Simulation summary

formula; space group; case; theory; remark; result; observed
T2-MgAl2C2; P-3m1; -; PBE+D3(BJ); -; hole eff. mass (directional harmonic avg.) 0.612 mₑ; -
ordered KBr0.25Cl0.75; Pm-3m; -; DFT-PBE; -; "hole eff. mass (directional harmonic avg.) 1.642 mₑ; alloy formation enthalpy from the Fm-3m parent compounds KCl and KBr 7.315 meV/atom"; -
ordered CsPbBr0.25Cl2.75; Pm; -; DFT (LDA); -; "hole eff. mass (directional harmonic avg.) 1.601 mₑ; alloy formation enthalpy from the Pnma parent compounds CsPbBr3 and CsPbCl3 0.812 meV/atom"; -
ordered Mg0.5Zn0.5O; P6_3mc; -; DFT-PBEsol; -; hole eff. mass (directional harmonic avg.) 0.743 mₑ; -
ZnSiN2; P3m1; -; SCAN; -; hole eff. mass (directional harmonic avg.) 0.719 mₑ; -
K2PtBr4; P4/mmm; +2% biaxial strain parallel to (001), zero out-of-plane strain; LAK; doubtful; hole eff. mass (directional harmonic avg.) 2.374 mₑ; -
Zr3Ge3N8; C2; +1% biaxial strain parallel to (100), zero out-of-plane strain; DFT (LDA); -; hole eff. mass (directional harmonic avg.) 1.009 mₑ; -
GeSc2SeTe3; Imm2; +3% biaxial strain in the (100) plane; DFT-PBE; -; "hole eff. mass (directional harmonic avg.) 0.297 mₑ; strain-induced change in total energy 14.64 meV/atom; direction-averaged in-plane stress σ_ip (positive for tension) 2.485 GPa"; -
HfSnSi2O8; P2; ε_biax = +1% in the (010) plane; DFT-PBE; doubtful; hole eff. mass (directional harmonic avg.) 2.732 mₑ; -
MgAgAs-type TiPtGe; -; -; DFT (LDA); -; hole eff. mass (directional harmonic avg.) 0.658 mₑ; -
CsAu; Pm-3m; ε_biax = +1.2% in the (110) plane; DFT-PBEsol; -; "hole eff. mass (directional harmonic avg.) 0.145 mₑ; shear modulus (VRH average) 7.91 GPa; E_VRH 19.94 GPa; strain-induced change in total energy 0.799 meV/atom; direction-averaged in-plane stress σ_ip (positive for tension) 0.305 GPa"; -
wurtzite BeO; P63mc; -; DFT-PBEsol; -; "hole eff. mass (directional harmonic avg.) 1.027 mₑ; shear modulus (VRH average) 154.1 GPa; E_VRH 373.9 GPa; elastic stiffness c11 435.9 GPa; elastic stiffness c12 125.5 GPa"; shear modulus 161.8 GPa (polycrystal, 298 K), Young's modulus 300 GPa (ceramic), C11 470 GPa (bromellite), C12 126.5 GPa (single crystal, 300 K)
ordered Ga0.25Al0.75Sb; P3m1; -; PW91; -; hole eff. mass (directional harmonic avg.) 0.138 mₑ; -
chalcopyrite LiGaTe2; I-42d; at 2 GPa; DFT (r2SCAN); -; hole eff. mass (directional harmonic avg.) 0.363 mₑ; -
rock-salt BaS; Fm-3m; -; r2SCAN+D3(BJ); -; hole eff. mass (directional harmonic avg.) 0.589 mₑ; -
ordered GaAs0.5P0.5; Cm; uniaxial strain ∥ [001]: -1%; revPBE+D3; -; hole eff. mass (directional harmonic avg.) 0.209 mₑ; -
InI; Cmcm; under 3 GPa pressure; DFT-PBEsol; -; "hole eff. mass (directional harmonic avg.) 0.115 mₑ; shear modulus (VRH average) 15.79 GPa; E_VRH 41.51 GPa; VRH Poisson's ratio 0.314; isotropic aggregate V_P 3.011 km s⁻¹"; -
beta-SiBr4; -; +1.5% biaxial strain parallel to (100), zero out-of-plane strain; DFT (LDA); -; hole eff. mass (directional harmonic avg.) 2.210 mₑ; -
LaOCl; P4/nmm; under 4.5 GPa pressure; DFT-PBEsol; doubtful; hole eff. mass (directional harmonic avg.) 1.406 mₑ; -
4H-SnS2; P6_3mc; -; DFT (LDA); -; hole eff. mass (directional harmonic avg.) 1.373 mₑ; -
tetragonal rutile SnO2; -; ε_biax = -1% in the (001) plane; DFT-PBE; -; hole eff. mass (directional harmonic avg.) 1.468 mₑ; -
AgNO3; R-3c; -; PBE+D3; -; hole eff. mass (directional harmonic avg.) 2.217 mₑ; -
3C-SiC; -; ε_biax = +3% in the (110) plane; SCAN; -; "hole eff. mass (directional harmonic avg.) 0.476 mₑ; strain-induced change in total energy 31.34 meV/atom; direction-averaged in-plane stress σ_ip (positive for tension) 15.92 GPa"; unstrained SiC (3C, F-43m): hole mass 0.45 m_e
ScAl2N3; P3m1; uniaxial strain ∥ [0001]: +3%; PBE+D2; doubtful; hole eff. mass (directional harmonic avg.) 1.014 mₑ; -
Sb2S3; Pnma; two-dimensional crystal, 1L; PBE+D3; -; hole eff. mass (directional harmonic avg.) 1.047 mₑ; -
zinc-blende InP; F-43m; -1.5% uniaxial strain along [001]; revPBE; -; "hole eff. mass (directional harmonic avg.) 0.082 mₑ; strain-induced change in total energy 1.016 meV/atom; uniaxial tensile stress (negative in compression) -0.783 GPa"; unstrained InP (F-43m): hole mass 0.56 m_e (300 K)
rock salt SrS; Fm-3m; uniaxial strain ∥ [111]: +1.2%; DFT-PBEsol; -; "hole eff. mass (directional harmonic avg.) 0.496 mₑ; strain-induced change in total energy 0.765 meV/atom; uniaxial tensile stress (negative in compression) 0.823 GPa"; -
ordered Al0.25Sc0.25In0.5N; I-4m2; -; r2SCAN+rVV10; -; hole eff. mass (directional harmonic avg.) 0.834 mₑ; -
O3-NaCoO2; -; +1% biaxial strain parallel to (0001), zero out-of-plane strain; mBJ; doubtful; hole eff. mass (directional harmonic avg.) 3.735 mₑ; -
Cs2CdPbBr6; P4/mmm; 1/1 SL; PBEsol+D3; -; "hole eff. mass (directional harmonic avg.) 0.170 mₑ; shear modulus (VRH average) 13.67 GPa; E_VRH 36.19 GPa; VRH Poisson's ratio 0.324; isotropic aggregate V_P 3.245 km s⁻¹; speed of sound (shear waves, polycrystal) 1.657 km s⁻¹"; -
c-BAs; -; ε_biax = +3% in the (001) plane; PBE+D4; -; "hole eff. mass (directional harmonic avg.) 0.217 mₑ; strain-induced change in total energy 22.18 meV/atom; direction-averaged in-plane stress σ_ip (positive for tension) 8.294 GPa"; -
sellaite (MgF2); -; uniaxial strain ∥ [001]: -2%; LAK; -; "hole eff. mass (directional harmonic avg.) 2.855 mₑ; strain-induced change in total energy 2.755 meV/atom; uniaxial tensile stress (negative in compression) -3.784 GPa"; -